Calculated properties

With DFT (r2SCAN), we obtain for Na$_2$Mg$_2$O$_3$ (#14) (temperature: 300) a κ$_L$ along the highest-κ direction at room temperature (r2SCAN, BTE) of 3.51 W/m-K, a r2SCAN-BTE orientationally averaged lattice thermal conductivity at room temperature in the isotopically pure limit of 2.56 W/m-K, a four-phonon scattering fraction for heat-carrying modes at room temperature from the Boltzmann transport equation with r2SCAN of 24.8 %, a phonon mean-free-path at a normalised accumulated thermal conductivity of 0.5 at room temperature (Peierls–Boltzmann equation, r²SCAN) of 1.6 nm, an a-axis lattice thermal conductivity at room temperature (r2SCAN, phonon BTE) of 3.48 W/m-K and a lattice thermal conductivity along the b axis at room temperature (BTE, r2SCAN) of 1.98 W/m-K. With DFT (r2SCAN), we obtain for InHfRuO$_6$ (#102) a cell volume per atom of 12 A^3/atom. Calculations on SrAlON (Pca21) (at 300 K) with DFT (r2SCAN) yield a κ$_L$ of 3.6 W/m-K, a lattice thermal conductivity κ$_{pure}$ of isotopically pure material of 3.7 W/m-K, a lattice thermal conductivity κ$_L$ for 100 nm grains of 2.8 W/m-K, a lattice thermal diffusivity α$_L$ of 1.7 mm²/s, a constant-volume heat capacity of 2.17 MJ/(m³ K) and an anharmonic phonon line width in % of frequency (heat-capacity-weighted average) of 2.9. Calculations on Sr$_2$YSbO$_6$ (#225) with DFT (r2SCAN) yield a 4d-projected electron count per Y site in the occupied bands of 1.4, an occupied Y 4d band centre relative to the VBM of -2.57 eV, a 5s-projected electron count per Sb site in the occupied bands of 0.6, an occupied Sb 5s band centre relative to the VBM of -7.25 eV, a 5p-projected electron count per Sb site in the occupied bands of 1.0 and an occupied Sb 5p band centre relative to the VBM of -4.15 eV. Calculations on chlorine at the oxygen position (Cl$_{O}$) in scheelite-type lutetium orthovanadate (#88) with r²SCAN with HSE06 band edges (remark: further charges may be stable) yield a (+/0) charge transition level above the VBM of 2.85 eV and a (+/0) charge transition level below the CBM of 1.33 eV. With r²SCAN+U+rVV10, we obtain for Fe(NH3)2C2O4 (C2/c) an E$_{hull}$ of 54 meV per atom and a calculated density of 1.93 g/cm^3. Calculations on the bromine vacancy (VBr) in alpha-titanium nitride bromide (#59) with r²SCAN+rVV10 with HSE06 band edges (remark: further charges may be stable) yield a (+/0) charge transition level below the CBM of 0.01 eV. Calculations on La$_3$Pt$_2$Sn$_4$ (#12) with DFT (r2SCAN) yield a maximum ρλ over the transport axes of 38.7 ×10⁻¹⁶ Ω m². With DFT (r2SCAN), we obtain for ZnGa$_4$Al$_5$ (#47) a bandwidth of hyperbolic dispersion of 0.00 eV and a mean imaginary part of the interband dielectric function from 800 to 2500 nm of 40. With DFT (r2SCAN), we obtain for PaPd₆Cu intermetallic (P4/mmm) a mean imaginary part of the interband dielectric function from 800 to 2500 nm of 29. Experimentally, HoB4 (P4/mbm) has a bulk modulus of 195 GPa (powder, high-pressure X-ray diffraction). Calculations on holmium tetraboride (#127) with DFT (r2SCAN) yield a bulk modulus B$_0$ of 188 GPa. Calculations on CB electrons in Cs$_2$Mg(H$_2$P$_2$O$_7$)$_2$·2H$_2$O (#2) with r²SCAN with spin–orbit coupling yield a maximum power factor divided by relaxation time at room temperature of 3.0 ×10¹⁰ W/(m K² s), a maximum power factor divided by relaxation time at 600 K of 8.2 ×10¹⁰ W/(m K² s) and a maximum power factor divided by relaxation time at 900 K of 15 ×10¹⁰ W/(m K² s). With r²SCAN+D3(BJ), we obtain for Sn$_3$ZnO$_4$ (#38) ((001) plane strained biaxially by -3%, remaining dimensions unchanged) a lowest optical phonon frequency at Γ (imaginary shown as negative) of 78.42 cm-1. Calculations on CuGeO3 (P21/c) with r²SCAN+U yield a modulus of elasticity in shear of 74 GPa and a Young's modulus (Y) of 194 GPa. Calculations on C$_9$H$_{10}$ClN$_3$O$_5$Ru (#2) with r²SCAN+rVV10 yield a nearest-neighbour Ru–Cl distance of 2.46 Å. With DFT (r2SCAN), we obtain for ZnTiH6 (Fm-3m) (remark: without LO-TO splitting) a highest Γ-point phonon frequency of 1896 cm-1.